Measured properties

According to lab measurements, H10C3BrNO (P-1, Z = 2, 293 K, diffraction) has a unit cell volume of 301.3 Å³. In the laboratory, AlBPbO4 (Pbcn, Z = 8, diffraction) shows a unit cell volume of 657.2 Å³. According to lab measurements, Pr2Ga (Pnma, Z = 4, diffraction) has a unit cell volume of 337.2 Å³. According to lab measurements, SrPb (Cmcm, 8 atoms per cell, diffraction) has a unit cell volume of 285.2 Å³. According to lab measurements, Mg3Bi2 (P-3m1, Z = 1, synchrotron powder XRD) has a unit cell volume of 138.6 Å³. According to lab measurements, Ca4Al6O13 (I-43m, 46 atoms per cell, X-ray diffraction) has a unit cell volume of 695.5 Å³. According to lab measurements, FeRh (Pm-3m, Z = 1, 288 K, prepared by melting, X-ray diffraction) has a unit cell volume of 26.65 Å³. According to lab measurements, CuC6N8H10Cl4 (P21/c, 58 atoms per cell, 150 K, diffraction) has a unit cell volume of 670.5 Å³. According to lab measurements, SmIr2Si2 (high-temperature phase, CaBe2Ge2 type, P4/nmm, Z = 2, 300 K, powder XRD) has a unit cell volume of 166.9 Å³. According to lab measurements, ScInAu2 (Fm-3m, 16 atoms per cell, diffraction) has a unit cell volume of 299.7 Å³. According to lab measurements, NdN (Fm-3m, 8 atoms per cell, powder) has a unit cell volume of 135.2 Å³. According to lab measurements, C8H7Cl2N3S (P-1, 42 atoms per cell, 113 K, diffraction) has a unit cell volume of 511.4 Å³.